compound  space group  system  method  remark  result  expt.
orthorhombic Al3NbO7  No. 63  -  DFT-PBEsol  without LO-TO splitting  highest optical phonon frequency at Γ 1081 cm-1  -
chalcopyrite zinc silicon arsenide  -  -  r2SCANh, of the electrons alone, at long wavelengths  -  birefringence 0.023; refractive index 3.195  refractive index 3.1 (experimental value quoted from a compilation)
hexagonal Y3Ga3AlGe2  No. 189  -  DFT-r2SCAN  -  ε″ (interband, 3 eV) 27; ε″ (interband, 5 eV) 6.2  -
film of fcc Co (111) on cubic ZrRu (110)  -  -  r2SCAN+rVV10  -  work of separation W_sep 4.31 J m-2; minimum atom–atom distance between film and substrate 2.45 Å; Φ(Co) − Φ(ZrRu) 0.787 eV  -
orpiment (arsenic trisulfide)  -  -  r2SCAN+rVV10  -  elastic tensor component C44 12.6 GPa; elastic tensor component C55 28.3 GPa; elastic tensor component C66 5.1 GPa; elastic tensor component C15 -1.0 GPa; elastic tensor component C25 1.4 GPa; elastic tensor component C35 0.1 GPa  -
monoclinic Al4N3P  No. 6  +3% biaxial strain in the (001) plane, other dimensions held  HISS  without LO-TO splitting  highest optical phonon frequency at Γ 710 cm-1  -
tetragonal CsCdAs  No. 129  -  r2SCAN+rVV10  -  valence-band hole effective mass within the ab plane 0.34 m_0; hole effective mass along c 3.6 m_0  -
monoclinic Sc6SiP2Te3  No. 12  -  DFT-r2SCAN  -  unscreened Drude plasma frequency ħω_p 3.35 eV; lowest principal unscreened plasma frequency 2.22 eV; lowest bulk plasmon energy 16.90 eV; solar absorptance of an opaque sample 60 %; T_vis of a 10 nm film 40 %; width of the hyperbolic frequency range 0.25 eV  -
Cd3Mg2STe4  R3m  -  DFT-r2SCAN  without LO-TO splitting  highest optical phonon frequency at Γ 360 cm-1  -
tetragonal CaFeMnP2  No. 119  -  PBEsol+DMFT  -  highest long-lived on-site d-electron moment in the paramagnetic (PM) phase 0.609 μ_B; maximum short-time (τ = 0) d-shell moment 1.951 μ_B; effective mass enhancement 1.556  -
monoclinic zirconia  -  F-Hf pair (F_i–Hf_Zr)  DFT-HSE06  Hf_Zr–F_i can rearrange into a lower defect; shallow levels aren't counted  minimum stable charge -1 e  -
orthorhombic In7N2PAs4  No. 44  -  PET-OMAD-S+D3(BJ) (machine-learned potential)  -  ΔEf 0.01 eV/atom  -
Fe2Co3Si  P-3m1  (01-12) surface, slab: large  DFT-r2SCAN  -  adsorption energy of H2O calculated with the r²SCAN functional -0.56 eV; adsorption energy of NH3 calculated with the r²SCAN functional -0.91 eV; H2O adsorption energy minus NH3 adsorption energy with the r2SCAN meta-GGA functional 0.353 eV  -
triclinic Fe2(CH4N2S)2(NO)4(S2O3)  No. 2  -  r2SCAN+rVV10  -  magnetization M 0.00 Bohr magnetons per atom  -
hexagonal ZrNi2Zn3  No. 191  -  DFT (LDA)  -  DOS near EF (about ±0.4 eV) 0.591 states/eV per atom  -
trigonal Mg2InSbTe2  No. 156  carriers: holes  HSE06 with spin-orbit coupling where it matters, at 300 K  -  m*_DOS,h (HSE06) 0.52 m_0  -
monoclinic Tl2CeGeS4  No. 10  -  r2SCAN+rVV10 shifted to the HSE06 gap  -  static refractive index n(0) 3.21; electronic dielectric constant 10.3; real refractive index (589 nm) 3.39; optical anisotropy Δn in the long-wavelength limit 0.166; birefringence at 589 nm 0.195; energy at which direct absorption first reaches 1 per micrometre 1.19 eV  -
wurtz-stannite Cu2CdSiS4  -  Cd vacancy (V_Cd)  r2SCAN with HSE06 band edges  further charges may be stable  charge-state transition level (-1/-2) referenced to the VBM 0.40 eV; charge-state transition level (-1/-2) under the CBM 1.93 eV  -
triclinic Pt5SbSe3  No. 2  -  DFT-r2SCAN  -  calculated density 12.67 g/cm^3; atomisation energy per atom 4.65 eV/atom; total DOS at the Fermi energy 0.295 per eV per atom  -
orthorhombic barium metaplumbate  -  electrons as charge carriers  HSE06+SOC  -  maximum power factor divided by relaxation time at room temperature 2.4 ×10¹⁰ W/(m K² s); maximum power factor divided by relaxation time at 600 K 6.9 ×10¹⁰ W/(m K² s); maximum power factor divided by relaxation time at 900 K 12 ×10¹⁰ W/(m K² s)  -
rhombohedral CaBi2ScO6  No. 146  -  DFT-r2SCAN  -  modulus of rigidity (G) 41.8 GPa; E 112 GPa; Poisson's ratio 0.34; calculated density 6.88 g/cm^3; bulk modulus under hydrostatic loading 109 GPa; universal anisotropic index 0.23  -
NaLiThBr6  P-31c  -  r2SCAN+rVV10  -  energy above the convex hull 21 meV atom⁻¹; atomisation energy per atom 3.86 eV/atom; calculated density 4.44 g/cm^3; energy of formation including the spin-orbit interaction -1.861 eV/atom  -
monoclinic CsCdAsSe3  No. 14  substitutional Ba on the Cs site (Ba_Cs)  r2SCAN+rVV10 with HSE06 band edges  -  PL band width W(300 K) for electron capture by the 0 state 0.47 eV  -
orthorhombic Tm(SeO3)Cl  No. 62  at 600 K  DFT-r2SCAN  -  κL along a 0.67 W/(m K); b-direction phonon thermal conductivity kph 1.9 W/(m K); lattice part of the thermal conductivity along c 1.2 W/(m K)  -
monoclinic Ag2CdSnSeS3  No. 8  substitutional Sr on the Ag site (Sr_Ag)  r2SCAN+rVV10 with HSE06 band edges  -  charge-state transition level (+1/0) referenced to the VBM 1.11 eV; charge-state transition level (+1/0) under the CBM 0.02 eV  -
orthorhombic La4Ni3Sn8  No. 25  -  DFT-r2SCAN  -  ΔEf -0.70 eV/atom  -
monoclinic LaRuZn2  No. 15  -  DFT-r2SCAN  -  spectral reflectance R(λ) at 450 nm 53 %; spectral reflectance R(λ) at 550 nm 57 %; spectral reflectance R(λ) at 633 nm 58 %; spectral reflectance R(λ) at 650 nm 58 %  -
rhombohedral C6H12PON3  No. 160  -  r2SCAN+rVV10 shifted to the HSE06 gap  -  energy at which direct absorption first reaches 1 per micrometre 5.84 eV; computed absorption threshold measured from the band-gap energy 0.40 eV; energy at which direct absorption first reaches 10 per micrometre 7.01 eV; direct absorption coefficient at 589 nm 0.00 per μm; theoretical maximum power conversion efficiency of a 0.5 μm thick solar cell from direct absorption 0.0 %  -
tetragonal Sr2AgAu3As4  No. 115  -  DFT-HSE06  -  computed band gap with SOC 0.00 eV  -
post-aragonite strontium carbonate  -  electrons as charge carriers  r2SCAN+SOC  -  thermopower at 900 K for a doping level of 1e+18 cm⁻³ -876 uV/K; thermopower at 900 K for a doping level of 1e+19 cm⁻³ -677 uV/K; thermopower at 900 K for a doping level of 1e+20 cm⁻³ -479 uV/K; thermopower at 900 K for a doping level of 1e+21 cm⁻³ -280 uV/K  -
PbH2F6  C2/c  -  r2SCAN+rVV10  -  Bader volume averaged over Pb sites 12.4 Å3; Bader volume averaged over H sites 0.9 Å3; Bader volume averaged over F sites 13.9 Å3  -
orthorhombic NiRu2Al3  No. 65  -  DFT-r2SCAN  -  bulk elastic modulus 205 GPa  -